Within DFT-PBE, BeFeF4 (Cmcm, #63) is found to have a net spin moment of 0.00 μ_B/atom.

Within DFT-r2SCAN, cubic CdS (F-43m, #216) (pressure: 4 GPa) is found to have a hole effective mass (harmonic mean over directions) of 0.348 mₑ. As measured, CdS (phase not stated) at ambient pressure has a hole mass of 0.81 m_e (1.7 K, cyclotron resonance).

Li3Cu2Be (C2/m, #12) was studied in DFT-r2SCAN, where its net spin moment equals 0.00 μ_B/atom.

K4ZnAs2 (R-3m, #166) (+2% biaxial strain parallel to (0001)) was studied in HSE06@PBE, where its calculated lowest direct band-gap energy E_dir equals 1.389 eV.

Within DFT-r2SCAN, InSnF3 (P2_1/c, #14) is found to have an average volume per atom of 20.9 Å³/atom.

Within DFT-HSE06, Ca2ScAsO6 (C2/m) is found to have a calculated direct gap Eg^dir of 5.12 eV.

Within DFT-r2SCAN, CsCl-type RhGa is found to have a ΔHf of -0.73 eV per atom. In experiments on RhGa (Pm-3m), the formation enthalpy is -146 kJ/mol (by direct synthesis calorimetry).

Within DFT-r2SCAN, LaPtSi3 (I4mm, #107) is found to have a ΔHf of -0.88 eV per atom.

A 2D form of MgFeClBr3 was studied in DFT-PBEsol, where its vacuum work function equals 5.19 eV.

InSiSe3 (P-31m, #162) was studied in r2SCAN+rVV10, where its net spin moment equals 0.00 μ_B/atom.

CuNi3O4 (Cmmm, #65) was studied in DFT-r2SCAN, where its average volume per atom equals 9.2 Å³/atom.

Within DFT-r2SCAN, BaIn2H2 (P-3m1) is found to have a crystal density of 5.73 g/cm3, a signed distance to the hull of all other phases (positive above) of -43 meV per atom, a cohesive energy of 2.79 eV per atom and a D(EF) of 0.04 per eV per atom.